HSE predicts that ZrScAg2Ga2 [C2/m] has a volume per atom of 19 Å3/atom.

r²SCAN-L predicts that CaF2-type cobalt disilicide has a volume per atom of 13 Å3/atom. In the lab, it shows a volume of 12.87 Å³/atom (diffraction).

N12 gives Cu4Cd2Ge2SeSTe6 [#8] ((001) biaxial strain, ε = +1.5%) a volume per atom of 27 Å3/atom.

r²SCAN+rVV10 gives Zn5SeTe4 [#82] a volume per atom of 27 Å3/atom.

r²SCAN+U predicts that CuMg2IrO6 [#14] has a volume per atom of 10 Å3/atom.

HISS gives In2GaAsSb2 [P-4m2] (at 6 GPa) a volume per atom of 28 Å3/atom.

r²SCAN gives SrSbO2Cl [#63] a volume per atom of 19 Å3/atom.

GGA-PBEsol gives NaSr2InBr6 [#146] a volume per atom of 35 Å3/atom.